First-principles data

According to PBE+D3(BJ), an ultrathin sheet of AuInSe2 [R3m, rhombohedral] (2 ML) has a cleavage energy of 0.38 J/m². At the r2SCAN level, scheelite LuVO4 shows an electronic permittivity by r2SCAN of 4.84. According to optB88-vdW, an ultrathin sheet of MoReS4 [C2/m, monoclinic] (1L) has a cleavage energy of 0.50 J/m². According to HSE06+D3, YMgCCl [P-3m1] has a net moment of 0.00 μB per atom. According to r²SCAN+D4, α-As2Se3 has a volume of 26.6 Å³ per atom. As measured, As2Se3 (P21/c) has a volume of 25.62 Å³/atom (diffraction). According to r²SCAN+rVV10, ThHO [F-43m] has a calculated band gap of 0.00 eV. At the r2SCAN level, SrCdGe2O6 [R3, rhombohedral] shows a net moment of 0.00 μB per atom. According to HSE06, KAuI4 [I4/mcm, tetragonal] has a volume of 44.2 Å³ per atom. Measurements on KAuI4 (P21/c) find a volume of 38.89 Å³/atom (diffraction).